First-principles data

r²SCAN run on CuGe₂SiP₄ (space group I4̄2m) finished: ΔE_hull = 68 meV atom⁻¹, atomisation energy per atom = 3.83 eV atom⁻¹, N(EF) = 0.36 per eV per atom, unrenormalised electronic heat capacity coefficient = 6.80 mJ/(mol K²), density = 3.92 g/cm^3
r2SCAN+rVV10 run on demicheleite-(I) (BiSI) (space group Pnma) finished: vibrational entropy at 50 K = 29.1 J/(mol K), vibrational entropy at 100 K = 61.5 J/(mol K), vibrational entropy at 200 K = 105.0 J/(mol K), vibrational entropy at 298 K = 132.9 J/(mol K), vibrational entropy at 600 K = 183.9 J/(mol K), vibrational entropy at 1000 K = 221.7 J/(mol K); vs expt.: standard entropy = 151.1 J/(mol K) (298 K, from decomposition pressure functions)
PBEsol+DMFT run on TiVMo₂N₄ (space group P2/m) finished: γ = 9.920 mJ/(mol K²)
r²SCAN run on RhPt₃Ga (space group Cmcm) finished: ΔE_hull = 57 meV atom⁻¹, atomisation energy per atom = 5.39 eV atom⁻¹, N(EF) = 0.80 per eV per atom, unrenormalised electronic heat capacity coefficient = 9.50 mJ/(mol K²), density = 17.1 g/cm^3, SOC-corrected formation energy = -0.311 eV atom⁻¹
r²SCAN run on LaCo₂As₂ (space group I4/mmm) finished: isochoric heat capacity CV at T = 50 K = 36.0 J/(mol K), isochoric heat capacity CV at T = 100 K = 79.0 J/(mol K), isochoric heat capacity CV at T = 200 K = 109.0 J/(mol K), isochoric heat capacity CV at T = 298 K = 117.5 J/(mol K), isochoric heat capacity CV at T = 600 K = 123.0 J/(mol K), isochoric heat capacity CV at T = 1000 K = 124.0 J/(mol K)
r²SCAN run on CuBi with Zn on 2 of 12 Cu sites and Sb on 2 of 12 Bi sites finished: volumetric change from elements to compound = -5.62 %, heat of formation (ΔH_form) = 0.0687 eV/atom, E(compound) − E(competing phases) = 0.087 eV/atom
r²SCAN run on Zr8In (space group I4/mmm) finished: ΔE_hull = 37 meV atom⁻¹, atomisation energy per atom = 5.42 eV atom⁻¹, N(EF) = 0.96 per eV per atom, unrenormalised electronic heat capacity coefficient = 20.34 mJ/(mol K²), density = 6.78 g/cm^3
PET-OMat, harmonic, on a structure that the potential relaxed and DFT didn't run on PrZn₃WN₅ (space group P2₁) finished: first phononic band gap edge ratio from a machine-learned interatomic potential (upper/lower, 1 when there is no gap) = 1.16, MLIP zero-point energy E_ZPE = 59.9 meV atom⁻¹, MLIP vibrational entropy S_vib at 298 K = 234 J/(mol K)
r2SCAN, quasi-harmonic to first order, at constant pressure, with the electrons' part, if any run on V3Cr3C (space group Fd-3m) finished: constant-pressure heat capacity Cp at room temperature computed with the r2SCAN functional = 149.1 J/(mol K)
r2SCAN+rVV10 run on α-Hf(HPO₄)₂·H₂O finished: isochoric heat capacity CV at T = 50 K = 38 J/(mol K), isochoric heat capacity CV at T = 100 K = 96 J/(mol K), isochoric heat capacity CV at T = 200 K = 176 J/(mol K), isochoric heat capacity CV at T = 298 K = 227 J/(mol K), isochoric heat capacity CV at T = 600 K = 307 J/(mol K), isochoric heat capacity CV at T = 1000 K = 346 J/(mol K)
r2SCAN+U+rVV10 run on MnSbF₂ (space group R3̄m) finished: ΔE_hull = 315 meV atom⁻¹, N(EF) = 0.22 per eV per atom, unrenormalised electronic heat capacity coefficient = 2.12 mJ/(mol K²), density = 4.49 g/cm^3, SOC-corrected formation energy = -1.897 eV atom⁻¹
r²SCAN run on Ca₂Pd₄Al₃ (space group Cmce) finished: ΔE_hull = 10 meV atom⁻¹, atomisation energy per atom = 4.32 eV atom⁻¹, N(EF) = 0.39 per eV per atom, unrenormalised electronic heat capacity coefficient = 8.28 mJ/(mol K²), density = 6.01 g/cm^3
r²SCAN run on Sr2CaAlO4F (space group Fmmm) finished: isochoric heat capacity CV at T = 50 K = 32.4 J/(mol K), isochoric heat capacity CV at T = 100 K = 90.0 J/(mol K), isochoric heat capacity CV at T = 200 K = 152.1 J/(mol K), isochoric heat capacity CV at T = 298 K = 181.8 J/(mol K), isochoric heat capacity CV at T = 600 K = 210.6 J/(mol K), isochoric heat capacity CV at T = 1000 K = 219.6 J/(mol K)
PBEsol+DMFT run on TaRu2In (space group Fm-3m) finished: γ = 0.704 mJ/(mol K²)
PBEsol+DMFT run on RuPt (space group P4/mmm) finished: γ = 7.600 mJ/(mol K²)
r2SCAN+rVV10 run on HgVO3 (space group P-1) finished: vibrational entropy at 50 K = 21.0 J/(mol K), vibrational entropy at 100 K = 47.5 J/(mol K), vibrational entropy at 200 K = 92.5 J/(mol K), vibrational entropy at 298 K = 127.5 J/(mol K), vibrational entropy at 600 K = 202.0 J/(mol K), vibrational entropy at 1000 K = 262.0 J/(mol K)